Within r²SCAN+rVV10, the rock salt-structured NaCl(001)/Nb(110) interface is found to have an interfacial separation of 2.98 Å.
Ag4SiGeS6 in Cm (at 8 GPa) was studied in DFT-PBEsol, where its V/N equals 18 Å^3/atom.
Within r²SCAN+rVV10, a Ru(10-10) (P63/mmc)/NaBr(100) (Fm-3m) junction is found to have a minimum atom–atom distance between film and substrate of 2.65 Å and an interface dipole (ID) of 1.86 eV.
Within r²SCAN+rVV10, AgUBr5 in C2/c is found to have a U magnetic moment of 1.96 Bohr magnetons.
P vacancy in SrIn2P2 in P63/mmc (in the growth that favours it most) was studied in r²SCAN+rVV10 with HSE06 band edges, where its formation energy with the Fermi level at midgap equals 1.81 eV.
Within HSE06+D3(BJ), 1T-niobium(IV) telluride in P-3m1 (remark: doubtful: it includes the strain energy of another functional's geometry) is found to have an E_f of -0.5 eV atom⁻¹.
V2Ni9As in P4/mmm was studied in r²SCAN+SOC, where its μ_orb of V (spins ∥ c) equals -0.007 Bohr magnetons and its orbital moment of V for a-axis magnetisation equals -0.003 Bohr magnetons.
Mn4CoSiB2 in C2/m was studied in DFT-r2SCAN, where its bulk elastic modulus equals 167 GPa.
Within DFT-HSE06, Li6O(PO4)Cl in F-43m is found to have a computed electronic band gap of 7.3 eV.
Within DFT-r2SCAN, Ba2RhPdGe in P4/nmm is found to have an elastic tensor component C11 of 82.3 GPa, an elastic tensor component C12 of 35.1 GPa, an elastic tensor component C13 of 24.6 GPa, an elastic tensor component C33 of 49.1 GPa, an elastic tensor component C44 of 7.8 GPa and an elastic tensor component C66 of 38.2 GPa.
Hole carriers in Cu2MoO4 in Fddd was studied in r²SCAN+SOC, where its 300 K Seebeck coefficient when doped to 1e+18 carriers per cubic centimeter equals 556 μV K⁻¹, its 300 K Seebeck coefficient when doped to 1e+19 carriers per cubic centimeter equals 359 μV K⁻¹, its 300 K Seebeck coefficient when doped to 1e+20 carriers per cubic centimeter equals 173 μV K⁻¹ and its 300 K Seebeck coefficient when doped to 1e+21 carriers per cubic centimeter equals 49 μV K⁻¹.
ScInN2 in Pmmm was studied in DFT-r2SCAN, where its a equals 3.247 Å, its b-axis length equals 4.584 Å and its unit-cell edge length c equals 9.678 Å.
Within HSE06+SOC, n-type carriers in ABW-type RbAlSiO4 is found to have a maximum PF/τ at 300 K of 2.8 ×10¹⁰ W/(m K² s), a maximum PF/τ at 600 K of 7.9 ×10¹⁰ W/(m K² s) and a maximum PF/τ at 900 K of 14 ×10¹⁰ W/(m K² s).
Within r²SCAN+rVV10 shifted to the HSE06 gap, Rb2PaI4Cl2 in C2/m is found to have a long-wavelength limit of the optical refractive index n_∞ of 1.81, a high-frequency dielectric constant of 3.28, a refractive index at a wavelength of 589 nm of 1.85, a Δn (long-wavelength limit) of 0.079, a birefringence at 589 nm of 0.091 and a reciprocal dispersive power of 33.
Within DFT-r2SCAN, C_N (site 2 of 8) in In5Ga2AlN8 in P3m1 (1/24 substitution) is found to have an a of 3.392 Å, a unit-cell edge length c of 22.32 Å, a mean dopant–neighbour distance over the 4 closest atoms of 2.142 Å and a change in average atomic volume of 0.278 %.
tetragonal SiS2 in I-42d (+1% uniaxial strain along [100], other dimensions held) was studied in DFT-PBEsol, where its minimum optical phonon frequency ω_min at the Γ point (imaginary modes negative) equals 112.0 1/cm.
Within r²SCAN+U, MnSn(PO4)2 in P21/m (evaluated at temperature T = 600 K) is found to have a lattice thermal conductivity along the a axis of 2.7 W m⁻¹ K⁻¹, a phonon thermal conductivity along b of 2.9 W m⁻¹ K⁻¹ and a c-axis lattice thermal conductivity of 2.3 W m⁻¹ K⁻¹.
Neutral V_Re in LiReO3 in R3c (40-atom supercell, referenced to the pure elements) was studied in PET-MAD-S 1.6 (machine-learned potential), where its ΔE_f equals 0.7 eV.
Within HSE06+D3, Bi2S2Se in R-3m is found to have a computed smallest direct gap of 1.537 eV.
Within rSCAN, aluminium nitride in R3m (+1.6% strain along [0001], no Poisson relaxation) is found to have a strain energy per atom of 3.625 meV per atom and a uniaxial tensile stress (negative in compression) of 7.062 GPa.
Cs2Fe2P3O8F7 in Aea2 was studied in r²SCAN+U (remark: has imaginary modes), where its frequency of the most unstable phonon mode equals -42 1/cm, its frequency of the highest phonon mode equals 1311 1/cm and its highest zone-center longitudinal optical phonon frequency equals 1311 1/cm.
PbVO2(SeO3)F in Pbca was studied in rev-vdW-DF2, where its a equals 8.166 Å, its b-axis length equals 12.979 Å and its unit-cell edge length c equals 9.850 Å. When PbVO2(SeO3)F (Pbca) is measured, a = 8.147, b = 13.026, c = 9.812 Å (293 K, diffraction, on the paper's own axes).
The (100) surface of Mg13Mn in C2/m (12.3 Å film) was studied in DFT-PBEsol (remark: not the ground state), where its net magnetization equals 0.2 μ_B/atom.
Ba2CrSbO6 in Fm-3m (evaluated at temperature T = 600 K) was studied in r²SCAN+U, where its cubic anharmonic force as a percentage of the harmonic force at classical thermal displacements equals 24, its 4ph percentage of the scattering rate of heat-carrying modes equals 10 and its coherences' conductivity κ_C as a percentage of total lattice thermal conductivity equals 9.
KUSe4 in C2/m was studied in r²SCAN+rVV10, where its V/N equals 29 Å^3/atom.
N-type carriers in AgCuZnGeTe4 in I-4 was studied in r²SCAN+SOC (remark: The undoped crystal's own electrons and holes change the coefficient by 10 μV/K or more up to 10²⁰ per cm³ at 300 K, up to 10²⁰ at 600 K and up to 10²⁰ at 900 K, and the second set's often at heavier doping and lower temperature too. Those values hang on the overlap, and on giving electrons and holes the same relaxation time. r2SCAN can close a real gap. HSE06 gives these bands a gap of 0.19 eV), where its maximum PF/τ at 300 K equals 2.8 ×10¹⁰ W/(m K² s), its maximum PF/τ at 600 K equals 11 ×10¹⁰ W/(m K² s) and its maximum PF/τ at 900 K equals 20 ×10¹⁰ W/(m K² s).
V11Mn8Al5 in C2/m (double counting: fixed, bands: r2scan, kelvin: 600) was studied in r²SCAN+DMFT at 600 K with a fixed double counting, where its magnetic-ion PDOS normalized to the total DOS at the poorer DMFT gap edge (0 when the gap is absent or determined by a wide band) equals 0.00 %.
Within DFT-r2SCAN, AcIr3Ge2 in P6/mmm is found to have a real part of the dielectric constant at a wavelength of 633 nm of -2.0 and an imaginary part of the dielectric function at 633 nm of 15.
Within DFT-HSE06, YRuIr in Imma is found to have a computed electronic band gap of 0.0 eV.
Within PET-OMAD-S (machine-learned potential), zinc-blende Si0.5Ge0.5 in F-43m (+2.4% uniaxial strain parallel to [001]) is found to have a minimum optical phonon frequency ω_min at the Γ point (imaginary modes negative) of 397.8 1/cm.
A freestanding sheet of ScBi2SbTe6 in Pm (2-layer) was studied in HSE06+D3, where its cleaving energy equals 0.3 J/m².
TaCu6Ga6 in Immm was studied in DFT-PBEsol, where its theoretical density equals 9.33 g/cc and its DOS at E_F equals 0.23 per eV per atom.